First-principles data

hcp Mg, under biaxial strain of +1% in the (0001) plane
functional: DFT (LDA)
remark: doubtful: the k-mesh, or the interpolation on it, may be too coarse
volume: 22.0 Å³ per atom
experiment: unstrained Mg (P63/mmc): volume = 23.24 Å³/atom (diffraction)

C₁₁H₈N₂S (space group P2₁, #4)
functional: r2SCAN+rVV10
mean electron effective mass: 3.90 electron masses

Ba₆AgI₅ (space group C2/m, #12)
functional: r2SCAN+rVV10
volume: 42.1 Å³ per atom

Ba₂Hf₃S₈ (space group C2/m, #12), T = 600 K
functional: r2SCAN+rVV10
lattice thermal conductivity (a): 1.3 W/(m K)
lattice thermal conductivity (b): 1.3 W/(m K)
lattice thermal conductivity (c): 1.9 W/(m K)

RuAsSe (space group P21/c)
functional: DFT-r2SCAN
gap slope with pressure: 6.3 meV/GPa
calculated gap slope with log volume: -0.95 eV
calculated least direct gap slope with log volume: -1.34 eV
hydrostatic bulk modulus: 149 GPa

Cmcm BaPd(010) on I4/mcm CuAl2(110)
functional: r2SCAN+rVV10
work of separation: 1.52 J/m²
shortest distance across: 2.58 Å
contact potential: -2.38 eV

BaPdP (space group P63/mmc)
functional: DFT-PBEsol
bulk modulus: 77 GPa

Ba₃Rh₂In₄ (space group C2/m, #12)
functional: DFT-r2SCAN
absorption of a small sphere in water (400 to 700 nm): 25 μm²/μm³
absorption of a small sphere in water (700 to 1350 nm): 6.8 μm²/μm³

NpO₂(IO₃)₂ (space group P2₁/c, #14)
functional: r2SCAN+rVV10
mean electron effective mass: 19.00 electron masses

FeNi₃ (space group Pnma, #62)
functional: DFT-r2SCAN
states at the Fermi level: 0.77 per eV per atom

Sc2Co2Ni15 (space group R-3m)
functional: DFT-r2SCAN
density: 8.05 g/cm³
energy above competing phases: 46 meV/atom
cohesive energy: 4.73 eV/atom
states at Fermi level: 0.96 per eV per atom

Fe4Co2PtNi3 (space group Amm2), at 9 GPa
functional: DFT-PBEsol
volume: 10.8 Å³ per atom

ZnTe/Zn0.25Cd0.75Se on ZnTe(001)
functional: HSE06+SOC
electron barrier from the first layer into the second: -1.264 eV
hole barrier from the first layer into the second: 0.744 eV
calculated first layer's gap: 1.989 eV
calculated second layer's gap: 1.469 eV

Ba₄YBi₂NbO₁₂ (space group P2/m, #10)
functional: DFT-HSE06
calculated band gap: 1.70 eV

orthorhombic Gd₃GaO₆ (110) covered by cubic Ni₃Ge (100)
functional: r2SCAN+rVV10
remark: this method failed a lab check: work of separation
work of separation: 1.44 J/m²

Hf2NbSn (space group P4/mmm)
functional: DFT-r2SCAN
field gradient Vzz (Hf): -2.26 ×10²¹ V/m²
field gradient's asymmetry (Hf): 0.00
quadrupole coupling size (Hf): 184 MHz
highest NQR line (Hf): 39.4 MHz
field gradient Vzz (Nb): 11.0 ×10²¹ V/m²
field gradient's asymmetry (Nb): 0.00